With r²SCAN+rVV10, we obtain for monoclinic Ga2 O6 Ti7 (C2/m) an energy of formation of -2.40 eV per atom.
With PBEsol, we obtain for monoclinic Al1 As3 Ga2 (Cc) a density of 4.706 g/cm³, a mean distance to the nearest neighbour of 2.461 Å, a lattice constant a of 6.967 Å, a lattice constant b of 12.07 Å, a lattice constant c of 6.967 Å and a β of the conventional cell of 109.5 °.
Calculations on hexagonal Lu1 P1 Pt1 (P-6m2) with r2SCAN yield a density of 12.22 g/cm³, an energy above competing phases of -23 meV/atom, a cohesive energy of 5.88 eV/atom and a states at Fermi level of 0.32 per eV per atom.
With PBE, we obtain for cubic Bi1 Rh1 Y1 (F-43m) a volume of 24.8 Å³ per atom.
With HSEsol, we obtain for matlockite-type lead bromide fluoride a calculated least direct gap of 3.37 eV, a density of 7.85 g/cm³ and an energy above competing phases of -32 meV/atom.
With HSE06, we obtain for MgCN2 (P63/mmc) a volume of 10.9 Å³ per atom.
When KF (rock salt, Fm-3m) at ambient pressure is measured, the band gap is 10.8 eV (mostly low-temperature values). With HSE06, we obtain for cubic potassium fluoride (KF) (Fm-3m) (under 15 GPa) a calculated band gap of 9.88 eV.
With r2SCAN, we obtain for 2H-LiTaSe2 (P63/mmc) a shear modulus of 50 GPa and a Young's modulus of 122 GPa.
Calculations on hexagonal B2 Os2 Ti1 W1 (P-62m) (treated as non-magnetic) with r2SCAN yield a density of 15.00 g/cm³, a cohesive energy of 7.45 eV/atom and a states at Fermi level of 0.31 per eV per atom.
With r2SCAN, we obtain for tetragonal Ge1 Li3 O1 (P4/mmm) a net moment of 0.00 μB per atom.
With r2SCAN, we obtain for tetragonal Na5 O16 Pr1 W4 (I41/a) (treated as non-magnetic) a volume of 14.4 Å³ per atom.
Calculations on tetragonal Au2 Bi1 Mg3 (P4/mmm) with r2SCAN yield a volume of 20.6 Å³ per atom.
Calculations on tetragonal Ga1 Ni2 Ta1 (I4/mmm) (treated as non-magnetic) with r2SCAN yield a bulk modulus of 208 GPa.
Calculations on cementite-type Pd3P with r²SCAN, from the Fermi surface yield a mean plasma frequency of 3.74 eV.
As measured, unstrained MgTe (β, wurtzite, P63mc) has a band gap of 3.49 eV (direct). With PBE0@PBE, we obtain for wurtzite magnesium telluride (P63mc) (under biaxial strain of -2.4% in the (0001) plane) a calculated smallest direct gap of 3.950 eV.
With WC, we obtain for orthorhombic As1 Cl1 Ga2 (Pmn21) (under biaxial strain of -2% in the (001) plane) a calculated band gap of 1.06 eV.
Experiment gives InSb (F-43m) a volume of 33.85 Å³/atom (diffraction). Calculations on indium monoantimonide (InSb) with vdW-DF-C09 yield a volume of 35.3 Å³ per atom.
Calculations on tetragonal Ag2 Cs1 F5 (I41md) with a study of an altermagnet's splitting in HSE06 (with r²SCAN+rVV10's k-mesh correction) yield a mean altermagnetic splitting in HSE06 of 0.033 eV.
Calculations on cubic ordered Mg0.75Zn0.25O (Pm-3m) with LDA yield a shear modulus (Hill average) of 119.5 GPa, a Young's modulus (Hill average) of 294.1 GPa, an elastic constant C11 of 314.1 GPa, an elastic constant C12 of 115.1 GPa and an elastic constant C44 of 135.2 GPa.
Measurements on HfB2 (P6/mmm) find a volume of 9.90 Å³/atom (diffraction). With MACE-MPA-0 (machine-learned potential), we obtain for AlB2-type HfB2 (P6/mmm) a volume of 10.0 Å³ per atom.
With r2SCAN, we obtain for cubic Mn2 Pt1 Rh1 (Fm-3m) a density of 11.73 g/cm³ and a cohesive energy of 4.99 eV/atom.
Experimentally, unstrained ZrC (Fm-3m) has a resistivity of 68 μΩ cm. Experimentally, unstrained ZrC (cubic, Fm-3m) has a resistivity of 63 μΩ cm. With PBEsol, we obtain for B1 zirconium(IV) carbide ((001) in-plane biaxial strain of +2.25%, no out-of-plane cell relaxation) a resistivity from phonons at 300 K (in the basal plane) of 20.80 μΩ cm, a resistivity from phonons at 300 K (along c) of 19.11 μΩ cm, an electron-phonon coupling constant λ of 0.200 and an electrons' mean free path at 300 K of 17.65 nm.
With a learned potential, harmonic, on a structure that the potential relaxed and DFT didn't, we obtain for cubic Al3 B4 Na3 O12 (I-43d) (element: Na) a lowest optical phonon at Γ (negative if imaginary) by a learned potential of -66 cm⁻¹, a highest phonon at Γ without the LO shift by a learned potential of 1431 cm⁻¹, a lowest phonon among the waves that double the cell (negative if imaginary) by a learned potential of -69 cm⁻¹, a most imaginary phonon (negative, or 0 if there is none) by a learned potential of -69 cm⁻¹ and a top of the phonon spectrum by a learned potential of 1431 cm⁻¹.
Calculations on rhombohedral Al1 Mn2 O6 Sb1 (R3) with r2SCAN yield a largest atomic moment of 4.14 μB, a magnetisation of 0.00 T and a lead of parallel spins over the best other order of -42 meV per magnetic atom.
With PBEsol, we obtain for chalcopyrite silver aluminium diselenide a hole mass (harmonic mean over directions) of 0.324 m_e.
Calculations on trigonal Al1 In1 N3 Sc1 (P3m1) with SevenNet-0 (machine-learned potential) yield an energy of formation of -0.86 eV per atom.
Calculations on Na3As-type trisodium phosphide with HSE06 yield a calculated least direct gap of 1.10 eV.
Calculations on triclinic Li2 S3 Zr1 (P-1) with r2SCAN yield an energy of formation of -1.71 eV per atom.
With r2SCAN, we obtain for monoclinic Co1 Ni1 P4 (P21/c) an energy of formation of -0.38 eV per atom.
With PBEsol, we obtain for Ni_Li in tetragonal lithium indate (LiInO2) (I41/amd) (+1.2% equibiaxial strain parallel to (001), Ni doping level 10%) (remark: doubtful: the moment doesn't fit the electron count, so bands are partly filled on this k-mesh) a net spin moment of the cell of 1.322 μB and a largest spin moment on one atom of 1.231 μB.
In the lab, GaSe (P63mc) shows a hole mass of 1.17 m_e (film, 3 layers, in the basal plane, room-temperature ARPES). Calculations on delta-gallium monoselenide (P63mc) with r²SCAN+rVV10, averaged at 300 K yield a mean hole mass of 0.38 mₑ.
Calculations on orthorhombic Br1 Hg1 Rb1 Se1 (C2221) with r²SCAN+rVV10, averaged at 300 K yield a mean hole mass of 1.64 mₑ.